| Formula | Symmetry | Functional | Result | lab value |
|---|---|---|---|---|
| NiCuAl2 intermetallic | P4/mmm | PET-OMat-S (machine-learned potential) | G_H 55.81 GPa; modulus of elasticity (Hill average) 147.4 GPa; single-crystal elastic constant C11 170.0 GPa; single-crystal elastic constant C12 123.2 GPa; single-crystal elastic constant C13 121.0 GPa; single-crystal elastic constant C33 163.5 GPa | - |
| Y3ScNi4Bi4 intermetallic | P-43m | PET-OMAD-S (machine-learned potential) | G_H 52.93 GPa; modulus of elasticity (Hill average) 131.8 GPa; highest Γ-point phonon frequency of the simulation cell 203.0 cm⁻¹; ΔE_mix vs. F-43m YNiBi and F-43m ScNiBi 9.082 meV per atom; Poisson's ratio (Hill) 0.244; polycrystalline P-wave velocity 4.170 km s⁻¹ | - |
| AuCu3-type YSn3 | Pm-3m | PET-MAD-S 1.6 (machine-learned potential) | G_H 9.87 GPa; modulus of elasticity (Hill average) 27.95 GPa; single-crystal elastic constant C11 59.83 GPa; single-crystal elastic constant C12 53.81 GPa; single-crystal elastic constant C44 20.59 GPa; Poisson's ratio (Hill) 0.416 | - |
| C15 CaPd2 | Fd-3m | PET-OMAD-S (machine-learned potential) | G_H 40.04 GPa; modulus of elasticity (Hill average) 106.5 GPa; single-crystal elastic constant C11 142.3 GPa; single-crystal elastic constant C12 85.51 GPa; single-crystal elastic constant C44 50.43 GPa; Poisson's ratio (Hill) 0.330 | - |
| TiNiSb | F-43m | PET-OMAD-S (machine-learned potential) | G_H 44.97 GPa; modulus of elasticity (Hill average) 120.6 GPa; single-crystal elastic constant C11 189.5 GPa; single-crystal elastic constant C12 95.21 GPa; single-crystal elastic constant C44 43.58 GPa; Poisson's ratio (Hill) 0.341 | - |
| Nb2HfC (niobium hafnium carbide) | P6_3/mmc | PET-MAD-S 1.6 (machine-learned potential) | G_H 49.39 GPa; modulus of elasticity (Hill average) 134.2 GPa; single-crystal elastic constant C11 243.6 GPa; single-crystal elastic constant C12 136.6 GPa; single-crystal elastic constant C13 96.73 GPa; single-crystal elastic constant C33 278.3 GPa | - |
| AsNb2P3 | Cm | PBEsol | G_H 106.2 GPa; modulus of elasticity (Hill average) 260.4 GPa; highest Γ-point phonon frequency of the simulation cell 394.2 cm⁻¹; ΔE_mix vs. C2/m NbAs2 and C2/m NbP2 10.45 meV per atom; Poisson's ratio (Hill) 0.226; polycrystalline P-wave velocity 7.038 km s⁻¹ | - |
| NaBiO2 (sodium bismuth oxide) | R-3m | MACE-MPA-0 (machine-learned potential) | G_H 30.96 GPa; modulus of elasticity (Hill average) 79.40 GPa; single-crystal elastic constant C11 134.2 GPa; single-crystal elastic constant C12 53.54 GPa; single-crystal elastic constant C13 28.50 GPa; single-crystal elastic constant C33 82.35 GPa | - |
| zincblende boron phosphide | - | PBEsol | G_H 164.0 GPa; modulus of elasticity (Hill average) 372.1 GPa; single-crystal elastic constant C11 346.7 GPa; single-crystal elastic constant C12 80.94 GPa; single-crystal elastic constant C44 188.9 GPa | shear modulus 157 GPa (polycrystal, derived from nanoindentation modulus and X-ray bulk modulus), Young's modulus 362 GPa (polycrystal, nanoindentation), C11 354 GPa (single crystal, picosecond interferometry at room temperature), C12 100 GPa (zincblende, 298 K, Brillouin scattering), C44 160 GPa (zincblende, 298 K, Brillouin scattering) |
| fluorite titanium dioxide | - | PBEsol | G_H 87.59 GPa; modulus of elasticity (Hill average) 237.2 GPa; relative energy (anatase structure taken as zero) 255.1 meV per atom; Poisson's ratio (Hill) 0.354 | TiO2 (P42/mnm): Poisson's ratio 0.28 (296 K, purity 99.6%, sample density 4.01 g/cm3); TiO2 (phase not stated): Young's modulus 290 GPa (ceramic); TiO2 (rutile, P42/mnm): shear modulus 108.1 GPa (isotropic polycrystalline average) |
| Al2AsSb | P3m1 | PET-MAD-S 1.6 (machine-learned potential) | G_H 32.13 GPa; modulus of elasticity (Hill average) 81.49 GPa; single-crystal elastic constant C11 103.0 GPa; single-crystal elastic constant C12 40.00 GPa; single-crystal elastic constant C13 28.62 GPa; single-crystal elastic constant C33 127.3 GPa | - |
| titanium orthosilicate | I-4m2 | rigid-ion Morse (force field) | G_H 34.41 GPa; modulus of elasticity (Hill average) 93.36 GPa; single-crystal elastic constant C11 132.6 GPa; single-crystal elastic constant C12 96.38 GPa; single-crystal elastic constant C44 52.79 GPa; Poisson's ratio (Hill) 0.356 | - |
| AlB2P2As | I-4m2 | PET-OMAD-S (machine-learned potential) | G_H 72.46 GPa; modulus of elasticity (Hill average) 181.1 GPa; single-crystal elastic constant C11 222.7 GPa; single-crystal elastic constant C12 43.80 GPa; single-crystal elastic constant C13 81.82 GPa; single-crystal elastic constant C33 230.7 GPa | - |
| Cd4S3Se | P-43m | PBEsol | G_H 17.11 GPa; modulus of elasticity (Hill average) 46.82 GPa; highest Γ-point phonon frequency of the simulation cell 277.3 cm⁻¹; ΔE_mix vs. F-43m CdS and F-43m CdSe 4.523 meV per atom; Poisson's ratio (Hill) 0.368; polycrystalline P-wave velocity 4.030 km s⁻¹ | - |
| cubic zirconia | Fm-3m | vdW-DF-cx | G_H 112.0 GPa; modulus of elasticity (Hill average) 293.3 GPa; single-crystal elastic constant C11 547.2 GPa; single-crystal elastic constant C12 110.3 GPa; single-crystal elastic constant C44 69.15 GPa | Young's modulus 200 GPa (cubic, ceramic, 293 K), C11 410 GPa (cubic, single crystal), C12 110 GPa (cubic, single crystal), C44 60 GPa (cubic, single crystal); ZrO2 (monoclinic, P21/c): shear modulus 97 GPa (polycrystal, extrapolated to zero porosity) |
| ScYN2 (scandium yttrium nitride) | R3m | PET-OMAD-S (machine-learned potential) | G_H 36.77 GPa; modulus of elasticity (Hill average) 100.6 GPa; single-crystal elastic constant C11 184.0 GPa; single-crystal elastic constant C12 99.39 GPa; single-crystal elastic constant C13 92.17 GPa; single-crystal elastic constant C33 201.7 GPa | - |